Calculated properties

Task: estimate the r²SCAN result for tetragonal YZrBi in I4/mmm, no. 139 (remark: without LO-TO splitting).
Answer: maximum zone-center phonon frequency (no LO-TO splitting) 206 1/cm

Q: What does r²SCAN+rVV10 give for I-42d CuPN2(100) on C2/m Ga4GeO8(20-1)?
A: The interface separation energy is 0.252 J m⁻², the shortest film–substrate distance is 1.94 Å and the interface dipole Δ is -0.298 eV.

Q: What does r²SCAN give for hexagonal LaIr3Pd2 in P6/mmm, no. 191?
A: The closest Ir–Ir contact distance is 2.65 Å, the minimum Ir–Pd interatomic distance is 2.68 Å and the minimum La–Pd interatomic distance is 3.06 Å.

Q: What does r²SCAN give for tetragonal LaRhPtIn2 in P4/nmm, no. 129?
A: The cell volume per atom is 22.4 Å3/atom.

Q: What does r²SCAN with HSE06 band edges give for a titanium-for-aluminum substitution (Ti_{Al}) in orthorhombic BaAl4O7 in Pmn2_1, no. 31 (site 4b at 0.12 0.68 0.48)?
A: The E_ZPL (hole capture, initial charge 0) is 4.93 eV, the structural relaxation energy after a defect of charge 0 captures a hole is 1.50 eV, the mean phonon energy of the q → q + 1 hole-capture transition with q = 0 is 79 meV, the lower bound on the Huang–Rhys factor S for hole capture in charge state 0 is 19.1 and the emission maximum assuming radiative hole capture by a center of charge 0 is 3.43 eV.

Q: What does HSE give for cubic Gd3Sc5O12 in Ia-3d, no. 230?
A: The mean AM spin splitting at the HSE06 level is 0.006 eV.

Task: estimate the r²SCAN result for orthorhombic CsGaHP3O10 in Pca2_1, no. 29.
Answer: hole eff. mass (b direction) 14 m_e and hole effective mass along the c axis 31 m_e

Q: What does r²SCAN give for tetragonal LuScO2S in P4mm, no. 99?
A: The minimum optical phonon frequency ω_min at the Γ point (imaginary modes negative) is 116.0 1/cm, the relative permittivity εr (electronic contribution, averaged over directions) is 4.649, the Tr(κL)/3 at 300 K is 9.299 W/(m K), the κL perpendicular to c at 300 K is 10.33 W/(m K), the orientation-averaged phonon thermal conductivity at 300 K for isotopically pure material is 9.313 W/(m K) and the static refractive index n(0) averaged over directions is 2.156.

Task: estimate the r²SCAN result for monoclinic Ti2Ta3Nb in P2_1/m, no. 11.
Answer: Drude plasma frequency 3.75 eV, RMS Fermi velocity 2.65 ×10⁵ m/s, ρ0 × λ 10.1 ×10⁻¹⁶ Ω m², min. plasma freq. 2.80 eV, ħω_p (max) 4.97 eV and electrical resistivity times electron mean free path (ρ·λ) for transport along the best axis 5.95 ×10⁻¹⁶ Ω m²

Task: estimate the HSE06 + spin-orbit coupling result for free carriers (electrons) in orthorhombic calcium titanium sulfide (CaTiS3) in Pnma, no. 62.
Answer: Seebeck coefficient (1e+18 cm⁻³ doping, 300 K) -582 μV/K, Seebeck coefficient (1e+19 cm⁻³ doping, 300 K) -384 μV/K, Seebeck coefficient (1e+20 cm⁻³ doping, 300 K) -191 μV/K and Seebeck coefficient (1e+21 cm⁻³ doping, 300 K) -51 μV/K

Q: What does GGA-PBEsol give for orthorhombic Eu2CdBi2 in Cmc2_1, no. 36?
A: The theoretical density is 8.909 g cm⁻³, the mean distance to the closest neighbouring atom is 3.075 Å, the lattice parameter a is 4.857 Å, the b is 17.67 Å, the cell parameter along the c axis is 7.248 Å and the mean radius of the first coordination shell around the europium site is 3.502 Å.

Task: estimate the r²SCAN+rVV10 result for rhombohedral K2AgSn3S8 in R3m, no. 160.
Answer: mean Bader effective charge QB of K 0.84 e, mean Bader effective charge QB of Ag 0.58 e, mean Bader effective charge QB of Sn 1.71 e and mean Bader effective charge QB of S -0.92 e

Q: What does N12 give for rhombohedral IrIn6O12 in R-3, no. 148 (+0.5% uniaxial strain along [0001])?
A: The ΔE vs. the undeformed cell is 0.133 meV per atom and the longitudinal stress in uniaxial tension (+) or compression (−) is 0.896 GPa.

Task: estimate the r²SCAN result for hexagonal Rh6In3Sn2B2 in P-62m, no. 189.
Answer: imaginary dielectric function ε2 (interband only) at 3 eV 12 and imaginary dielectric function ε2 (interband only) at 5 eV 9.8

Q: What does r²SCAN give for orthorhombic BaRhZn4 in Pmma, no. 51?
A: The C_abs/V of a small sphere in water (400–700 nm) is 23 μm²/μm³ and the C_abs/V of a small sphere in water (700–1350 nm) is 5.7 μm²/μm³.

In the lab, Ca3CoMnO6 (R-3c) shows a band gap of 1.73 eV (film, UV-visible absorption).
Q: What does PBEsol+DMFT at 600 K, paramagnetic give for Ca3CoMnO6 in C2/c?
A: The highest DMFT-calculated instantaneous local moment along the quantization axis is 3.11 Bohr magnetons, the largest long-lived local moment of the paramagnet along a single axis from dynamical mean-field theory is 2.93 Bohr magnetons and the PM-phase electronic gap within DMFT is 2.4 eV.

Task: estimate the HSE result for trigonal ZnPdCl6 in P-31c, no. 163.
Answer: calculated minimum direct band gap 2.68 eV and calculated band gap including spin-orbit coupling 2.66 eV

Q: What does r²SCAN with HSE06 band edges give for interstitial H in MgZn3S4 in P-43m (in the growth that favours it most)?
A: The formation energy at the VBM for charge state +1 is 0.13 eV and the formation energy at the VBM for charge state -1 is 4.66 eV.

Q: What does r²SCAN + spin-orbit coupling give for p-type transport in YAP (yttrium orthoaluminate)?
A: The Seebeck coefficient (1e+18 cm⁻³ doping, 900 K) is 858 μV/K, the Seebeck coefficient (1e+19 cm⁻³ doping, 900 K) is 660 μV/K, the Seebeck coefficient (1e+20 cm⁻³ doping, 900 K) is 462 μV/K and the Seebeck coefficient (1e+21 cm⁻³ doping, 900 K) is 268 μV/K.

Q: What does r²SCAN give for trirutile nickel tantalate?
A: The atomisation energy per atom is 6.84 eV per atom.

Task: estimate the HSE06 + spin-orbit coupling result for p-type transport in tetragonal MgAl2GeN4 in I-42m, no. 121.
Answer: Seebeck coefficient (1e+18 cm⁻³ doping, 300 K) 733 μV/K, Seebeck coefficient (1e+19 cm⁻³ doping, 300 K) 535 μV/K, Seebeck coefficient (1e+20 cm⁻³ doping, 300 K) 340 μV/K and Seebeck coefficient (1e+21 cm⁻³ doping, 300 K) 166 μV/K

Q: What does r²SCAN+rVV10 give for monolayer ZrS3 on NiSi2(111)?
A: The work per unit area to rigidly separate the interface is 0.360 J m⁻², the interlayer distance is 3.06 Å, the contact work function is 4.65 eV and the change in E_vac after adding the 2D layer is 0.115 eV.

Q: What does HSE give for Cs2NiICl6 in I4/mmm?
A: The calculated minimum direct band gap is 0.17 eV.

Task: estimate the r²SCAN result for Pd14PtAl in Amm2.
Answer: platinum site moment 0.29 Bohr magnetons